DFT results

Q: What does DSH give for ZnGaScO$_{4}$ in R3m (with the lattice vectors of InGaZnO$_{4}$)?
A: The calculated bandgap is 5.4 eV.

Q: What does r²SCAN give for PdNi3Sn3 in Cm?
A: The calculated bandgap is 0.0 eV.

Q: What does MS1 give for GaInTi$_{2}$ in P4/mmm (with the lattice vectors of Ti$_{2}$InAl)?
A: The calculated bandgap is 0.0 eV.

Q: What does MS0 give for Zr$_{3}$PO in R$\bar{3}$?
A: The calculated bandgap is 0.0 eV.

Q: What does HSE give for CdAuNiSr in R3m (under biaxial strain of +4.5% in the (11$\bar{2}$0) plane)?
A: The calculated bandgap is 0.0 eV.

Experimentally, CaIrO3 (Cmcm) has a band gap of 0.34 eV (post-perovskite, resistivity).
Task: estimate the r2SCANh result for CaIrO3 in Cmcm.
Answer: calculated bandgap 0.9 eV

Task: estimate the r²SCAN result for Hf$_{2}$ZnNaF$_{11}$ in C2/m.
Answer: calculated bandgap 7.2 eV

Q: What does AM05 give for Li$_{2}$NaBrI$_{2}$ in I4/mmm (under an applied pressure of 4 GPa)?
A: The calculated bandgap is 4.4 eV.

Q: What does HISS+SOC give for CsScGeBr6 in P312?
A: The calculated bandgap is 4.3 eV.

Task: estimate the HSE result for BeGd$_{2}$B$_{2}$O$_{7}$ in P$\bar{4}$2$_{1}$m.
Answer: calculated bandgap 6.9 eV

Q: What does HSE give for Rb3Mg2SnBr9 in P-3m1?
A: The calculated bandgap is 3.1 eV.

Task: estimate the r2SCAN0 result for WNb$_{2}$HfO$_{10}$ in P4mm.
Answer: calculated bandgap 4.1 eV

Q: What does HSE12 give for Ga$_{2}$In$_{5}$As$_{7}$ in R3m?
A: The calculated bandgap is 0.6 eV.

Task: estimate the SCAN result for AgC$_{2}$N$_{3}$ in Pnma (under biaxial strain of -1.5% in the (001) plane).
Answer: calculated bandgap 3.8 eV

Q: What does HSE give for Cd$_{3}$Ca$_{2}$Se$_{4}$Te in Cm?
A: The calculated bandgap is 1.4 eV.

Task: estimate the HSE result for a chemically disordered alloy of InPAs (As fraction 0.622) in F$\bar{4}$3m.
Answer: calculated bandgap 0.8 eV

In experiments on TlAgCs2Cl6 (Fm-3m), the band gap is 2.0 eV.
Task: estimate the r²SCAN result for cubic TlAgCs$_{2}$Cl$_{6}$ (remark: doubtful: the gap is so narrow that the bands may be crossed or inverted).
Answer: calculated bandgap 0.1 eV

Task: estimate the DFT-LDA result for CdLi$_{2}$I$_{4}$ in Cmmm.
Answer: calculated bandgap 2.0 eV

Task: estimate the HSE result for PuCs$_{2}$Cl$_{6}$ in P$\bar{3}$m1.
Answer: calculated bandgap 3.0 eV

Task: estimate the HSE result for Cu4Si2SeS5 in Cm.
Answer: calculated bandgap 2.4 eV

Q: What does rSCAN give for ZrHf$_{2}$Pb$_{2}$O$_{8}$ in C2/m?
A: The calculated bandgap is 3.7 eV.

Q: What does HSE give for RuCa$_{2}$F$_{8}$ in C2/m?
A: The calculated bandgap is 2.9 eV.

Q: What does r²SCAN give for Zn$_{2}$PdTa in P4/mmm?
A: The calculated bandgap is 0.0 eV.

Q: What does GGA-PBEsol give for PdPt$_{4}$Fe$_{5}$ in P4/mmm?
A: The calculated bandgap is 0.0 eV.

Experiment gives TeO2 (Pbca) an optical gap of 3.7 eV (optical absorption).
Q: What does HSE give for beta-TeO2 in Pbca?
A: The calculated bandgap is 3.3 eV.

Task: estimate the HSE result for AmBaCl$_{6}$ in R$\bar{3}$.
Answer: calculated bandgap 1.8 eV

Q: What does HSE give for Ga$_{4}$Ge$_{2}$SeS in I$\bar{4}$?
A: The calculated bandgap is 1.3 eV.

Task: estimate the GGA-PBEsol result for Cu$_{4}$Mg$_{2}$SiGeS$_{6}$Se$_{2}$ in Cm (under an applied pressure of 10 GPa).
Answer: calculated bandgap 1.3 eV

Q: What does GW (G₀W₀@HSE06) give for Al$_{5}$NPAs$_{3}$ in Cm?
A: The calculated bandgap is 1.7 eV.

Task: estimate the r2SCAN+SOC result for Cu$_{3}$Rh$_{2}$ in R$\bar{3}$m (under biaxial strain of +0.5% in the (0001) plane).
Answer: calculated bandgap 0.0 eV

Task: estimate the r²SCAN result for Al$_{4}$Ga$_{7}$Zn in P$\bar{1}$.
Answer: calculated bandgap 0.0 eV

Q: What does DFT-LDA give for Ru3Ir in P63/mmc?
A: The calculated bandgap is 0.0 eV.